DFT results

| crystal | space group | system | functional | remark | result | observed |
|---|---|---|---|---|---|---|
| ScHfRuCu | P4mm, No. 99 | - | r²SCAN | - | resistivity times mean free path along worst axis 12.4 ×10⁻¹⁶ Ω m² | - |
| CaCrTi(PO4)3 | R3c | - | r²SCAN+U | - | bulk over shear modulus 2.11; longitudinal sound speed 8.60 km/s; transverse sound speed 4.63 km/s; mean sound speed 5.17 km/s; Debye temperature 661 K; minimum lattice thermal conductivity 1.8 W/(m K) | - |
| alpha-aluminum(III) oxide | - | Ge_{Al}–H_{i} center | r²SCAN | - | transition level above valence band (+2/0) 3.70 eV; transition level above valence band (0/-1) 4.94 eV; transition level above valence band (-1/-2) 5.30 eV | - |
| Ni7Al | Fm-3m | - | r²SCAN | - | volume 11 Å³/atom | - |
| PbZrO3 | Pbam | Nb on Zr's site | HSE06 | - | transition level above valence band (+1/0) 3.26 eV; transition level below conduction band (+1/0) 0.62 eV; transition level above valence band (-2/-3) 3.70 eV; transition level below conduction band (-2/-3) 0.19 eV | - |
| AlP0.5625Sb0.4375/MgS on GaAs(110) | - | - | HSE06 + spin-orbit coupling | this method failed a lab check: barrier for electrons | electron barrier from the first layer into the second 0.485 eV | - |
| AISe | R-3m, No. 166 | +1.5% strain applied along the [1-100] axis | HSEsol | - | volume 22 Å³/atom | unstrained AgInSe2 (I-42d): volume 27.27 Å³/atom (diffraction) |
| amorphous Sb27Ga17Te50Se6 | - | - | r²SCAN+rVV10 | a learned potential made the glass | density 5.58 g/cm³ | - |
| CsTlPuTe3 | P21/m | - | r²SCAN+rVV10 | - | nearest neighbours (Tl–Te) 3.04 Å; nearest neighbours (Pu–Te) 3.07 Å; nearest neighbours (Cs–Te) 3.75 Å | - |
| TiSnBi | Fddd, No. 70 | - | r²SCAN | - | interband ε2 (3 eV) 23; interband ε2 (5 eV) 10 | - |
| YGa2 | Imma, No. 74 | - | r²SCAN | - | mean interband ε2 from 800 to 2500 nm 31 | - |
| MgZrIrPt | I-4m2 | - | r²SCAN | - | mean Bader charge (Mg) 1.61 e; mean Bader charge (Zr) 1.79 e; mean Bader charge (Ir) -1.72 e; mean Bader charge (Pt) -1.67 e | - |
| TeAsBr | P63mc, No. 186 | at the lattice parameters of TeAsCl | LDA | - | lowest optical phonon at the zone centre (negative if imaginary) 37.27 cm⁻¹ | - |
| PrBi2O4Cl | P4/mmm | at 300 K | r²SCAN | - | median speed (heat carriers along the best direction) 1.9 km/s; median lifetime (heat carriers along the best direction) 11 ps | - |
| Hg2InBi5 | Cm, No. 8 | - | r²SCAN+rVV10 | - | elastic constant (C44) 5.9 GPa; elastic constant (C55) 7.8 GPa | - |
| LaZnGa | P63/mmc | - | r²SCAN | - | plasma frequency 2.81 eV; rms Fermi velocity 4.50 ×10⁵ m/s; resistivity times mean free path 31.1 ×10⁻¹⁶ Ω m²; lowest plasma frequency 2.08 eV; highest plasma frequency 3.12 eV; resistivity times mean free path along best axis 28.3 ×10⁻¹⁶ Ω m² | - |